DFT results

At the PBEsol + spin-orbit coupling level, tetragonal LaPtGa₆ in No. 123 shows a Drude plasma frequency in the a direction of 4.8 eV and an ωp (E ∥ c) of 3.4 eV.
At the r2SCAN level, cubic ScTaAl₄ in No. 216 shows a C11 of 277 GPa, a C12 of 51.9 GPa and a C44 of 99.2 GPa.
According to RPBE, AlB2-type MgB2 in P6/mmm has a cell volume per atom of 9.8 A^3/atom. Experiment gives it a volume of 9.68 Å³/atom (diffraction).
According to r2SCAN, the (001) surface of AgInP2O7 in P21/c (ending in half a plane of O over half a plane of O, P, P, O, O, half a plane of O, half a plane of O, O, Ag, 2 In, Ag, O, 2 O, 2 O, O, O, P, P, P, P, O, O, 2 O, 2 O and O) has an outward relaxation of surface O atoms relative to the slab center of -0.03 Å.